{"compound": "Cm₂Ti₂O₅S₂", "space_group": "I4/mmm", "method": "DFT (r2SCAN)", "calculated direct band gap [eV]": 1.05}
{"compound": "ZrMgLa₂S₆", "space_group": "P2₁/c", "method": "hybrid DFT (HSE06)", "calculated direct band gap [eV]": 2.74}
{"compound": "TbNaS₂", "space_group": "R3̄m", "method": "hybrid DFT (HSE06)", "remark": "4f levels left out", "calculated direct band gap [eV]": 4.03}
{"compound": "Sn₆Ag₃Ir₅Ti₈As₂", "space_group": "I4̄3m", "method": "HSEsol", "calculated direct band gap [eV]": 1.08, "density [g/cc]": 9.34}
{"compound": "RhFeZnO₄", "space_group": "Imma", "method": "hybrid DFT (HSE06)", "calculated direct band gap [eV]": 2.32}
{"compound": "In₅Bi₃S₁₂", "space_group": "P1̄", "method": "hybrid DFT (HSE06)", "calculated direct band gap [eV]": 2.18, "calculated band gap with SOC [eV]": 1.97, "density [g/cc]": 5.63, "energy above the convex hull of competing phases [meV/atom]": 16}
{"compound": "cubic NbAgO₃", "method": "GW (G0W0 from r2SCAN)", "calculated direct band gap [eV]": 3.14, "quasiparticle weight at the valence band maximum": 0.73, "Z(CBM)": 0.78, "calculated band gap with SOC [eV]": 2.68, "calculated smallest direct gap including spin–orbit coupling (SOC) [eV]": 3.02, "experiment": "NbAgO3 (Pbcm): band gap = 2.8 eV (polycrystal, UV-vis absorption); NbAgO3 (perovskite): band gap = 2.8 eV"}
{"compound": "GaInSe₃", "space_group": "C2/m", "method": "hybrid DFT (HSE06)", "calculated direct band gap [eV]": 1.45, "calculated band gap with SOC [eV]": 1.40}
{"compound": "MoCa₂F₈", "space_group": "C2/m", "method": "hybrid DFT (HSE06)", "calculated direct band gap [eV]": 3.21}
{"compound": "Hf₂₆O₄₉Se₃", "space_group": "P1", "method": "hybrid DFT (HSE06)", "calculated direct band gap [eV]": 3.54}
{"compound": "BaCm₂Si₂S₈", "space_group": "Cc", "method": "DFT (r2SCAN)", "calculated direct band gap [eV]": 2.80}
{"compound": "mullite-type Al₄Bi₂O₉", "method": "hybrid DFT (HSE06)", "calculated direct band gap [eV]": 4.09}
{"compound": "Ho₂SrO₄", "space_group": "Pnma", "method": "hybrid DFT (HSE06)", "remark": "4f levels left out", "calculated direct band gap [eV]": 5.28}
{"compound": "FeSr₃Sb₂O₉", "space_group": "C2/m", "method": "hybrid DFT (HSE06)", "calculated direct band gap [eV]": 0.39}
{"compound": "TlKTeCl₆", "space_group": "P3̄1c", "method": "r2SCAN+rVV10", "calculated direct band gap [eV]": 2.52, "calculated band gap with SOC [eV]": 2.06}
{"compound": "Ag₂SrGeS₄", "space_group": "P3₂21", "method": "HSE06+D3", "calculated direct band gap [eV]": 2.63, "calculated band gap with SOC [eV]": 2.43, "density [g/cc]": 4.63, "energy above the convex hull of competing phases [meV/atom]": 40, "experiment": "Ag2SrGeS4 (tetragonal): band gap = 1.73 eV; Ag2SrGeS4 (tetragonal, I-42m): density = 4.688 g/cm³ (calculated from X-ray cell)"}
{"compound": "CaS", "space_group": "P63/mmc", "method": "hybrid DFT (HSE06)", "calculated direct band gap [eV]": 3.98, "calculated band gap with SOC [eV]": 3.64, "experiment": "CaS (Fm-3m): band gap = 4.41 eV; CaS (phase not stated): smallest direct gap = 5.34 eV (2 K, at X)"}
{"compound": "Na2US3", "space_group": "C2/m", "method": "hybrid DFT (HSE06)", "calculated direct band gap [eV]": 2.41}
{"compound": "chalcopyrite InLiTe₂", "space_group": "I4̄2d", "method": "hybrid DFT (HSE06)", "calculated direct band gap [eV]": 2.32, "experiment": "band gap = 1.46 eV (chalcopyrite)"}
{"compound": "TaAgK₂Se₄", "space_group": "Fddd", "method": "r2SCAN+rVV10", "calculated direct band gap [eV]": 2.28, "calculated band gap with SOC [eV]": 2.26}
{"compound": "AgTaO3", "space_group": "R3c", "system": "on the r2SCAN structure", "method": "G0W0 from r2SCAN, plus r2SCAN's shift by spin-orbit coupling", "calculated direct band gap [eV]": 3.64}
{"compound": "Lu₃KF₁₀", "space_group": "Fm3̄m", "method": "r2SCAN0", "calculated direct band gap [eV]": 10.37, "calculated band gap with SOC [eV]": 10.24, "density [g/cc]": 6.92, "energy above the convex hull of competing phases [meV/atom]": -10}
{"compound": "Ge₂SiAs₃", "space_group": "C2/m", "method": "hybrid DFT (HSE06)", "calculated direct band gap [eV]": 1.38, "calculated band gap with SOC [eV]": 1.19}
{"compound": "C8H24Cl2N2Si4", "space_group": "P21/c", "method": "hybrid DFT (HSE06)", "calculated direct band gap [eV]": 6.24, "calculated band gap with SOC [eV]": 6.24}
{"compound": "NpScRb₂Se₄", "space_group": "P2/m", "method": "r2SCAN+rVV10", "calculated direct band gap [eV]": 0.54}
{"compound": "HfNAt", "space_group": "Pmmn", "method": "hybrid DFT (HSE06)", "calculated direct band gap [eV]": 1.94, "calculated band gap with SOC [eV]": 1.43, "calculated smallest direct gap including spin–orbit coupling (SOC) [eV]": 1.43}
{"compound": "Co₂B₆O₁₂F₃N", "space_group": "R3", "method": "r2SCAN+U+rVV10", "calculated direct band gap [eV]": 2.96}
{"compound": "KAsP₂O₇", "space_group": "P1̄", "method": "hybrid DFT (HSE06)", "calculated direct band gap [eV]": 6.29, "calculated band gap with SOC [eV]": 6.17}
{"compound": "Na2RaSnS4", "space_group": "I-42m", "method": "hybrid DFT (HSE06)", "calculated direct band gap [eV]": 3.52, "calculated band gap with SOC [eV]": 3.48, "calculated smallest direct gap including spin–orbit coupling (SOC) [eV]": 3.48}
{"compound": "CdSb₂F₈", "space_group": "C2/c", "method": "hybrid DFT (HSE06)", "calculated direct band gap [eV]": 5.22, "calculated band gap with SOC [eV]": 5.13}
{"compound": "Tl₂TeBr₂Cl₄", "space_group": "I4/m", "method": "r2SCAN+rVV10", "calculated direct band gap [eV]": 2.74, "calculated band gap with SOC [eV]": 2.33}
{"compound": "MgFrP", "space_group": "P4/nmm", "method": "hybrid DFT (HSE06)", "calculated direct band gap [eV]": 1.90, "calculated band gap with SOC [eV]": 1.83, "calculated smallest direct gap including spin–orbit coupling (SOC) [eV]": 1.83}